r²SCAN run on MoW on top of a-HfO₂ (remark: a learned potential made the glass) finished: Φm,vac (separated metal slab) = 4.124 eV, unrelaxed work of separation = 2.669 J m-2
PET-OMat-S+D3(BJ) (machine-learned potential) run on InGaSe₂Te (Cm) finished: frequency of the lowest Γ-point optical mode (negative values denote imaginary frequencies) = 13.54 cm-1
r2SCAN+rVV10 run on LiTi₃Se₆ (P3̄m1) finished: μ0M = 0.050 T, P(EF) = 61 %
r²SCAN run on NdZn (Pm3̄m) finished: Re εr at 633 nm wavelength = -2.3, ε″(633 nm) = 20
r2SCAN+U run on BaV₄O₉ (P2/c) finished: mean atomic volume = 12 A^3/atom [experiment: volume = 11.66 Å³/atom (100 K, diffraction)]
HSE run on InGaZnO₄ (P2/m), nearest-neighbor N_{O}–F_{O} pair, ordered alloy structure (remark: F_O–N_O(+4) may not be converged; the host may rearrange around N_O(+3); N_O(+3) may not be converged) finished: binding energy of the complex for F_{O}⁺¹ + N_{O}⁺³ -> (F_{O}–N_{O})⁺⁴ (positive = bound) = -1.50 eV
HSE run on Ce₃W₂N₆ (I4/mmm) finished: magnitude of the largest Ce magnetic moment within atomic spheres = 0.92 Bohr magnetons
HSE run on PrHBr2 (R3m) (remark: 4f levels left out) finished: calculated minimum direct energy gap = 4.62 eV
r²SCAN run on RbNb2PS10 (Pc) finished: average phonon frequency of the Rb atoms = 48 cm-1, average phonon frequency of the Nb atoms = 233 cm-1, average phonon frequency of the P atoms = 413 cm-1, average phonon frequency of the S atoms = 262 cm-1
HSE run on MgCdZn2Te4 (I-4) finished: calculated band gap = 2.2 eV
r2SCAN+rVV10 run on Hg₂Te (R3m) finished: heat of formation = -0.1 eV atom⁻¹
PET-MAD-S 1.6 (machine-learned potential) run on Ga₅As₄Sb (I4̄m2) finished: single-crystal elastic constant C44 = 49.60 GPa, Poisson's ratio (Hill) = 0.235, empirical Vickers hardness estimate = 5.828 GPa, polycrystalline longitudinal sound velocity = 4.572 km s⁻¹, transverse sound velocity vt of the polycrystalline aggregate = 2.690 km s⁻¹, θD^el = 307.8 K
AM05 run on InAlAsSb (Pmm2) finished: mean atomic volume = 29 A^3/atom
r²SCAN run on CoSb₃ (Im3̄) finished: magnitude of CQ(Sb) = 226 MHz, highest-frequency Sb NQR line = 63.4 MHz
r²SCAN run on Mg₂HgS₃ (Fdd2), Vac_{S}⁰ defect, S-rich growth, Wyckoff site 16b at x = 0.01, y = 0.08, z = 0.88 finished: defect formation energy (no ionic relaxation) = 3.60 eV, Δμ_tot = 0.0 Bohr magnetons
r2SCAN+rVV10 run on Li₂CaNpCl₈ (P1̄) finished: magnitude of the Np spin magnetic moment with spin-orbit coupling = 2.71 Bohr magnetons, total ms (with SOC) = 2.87 μB per formula unit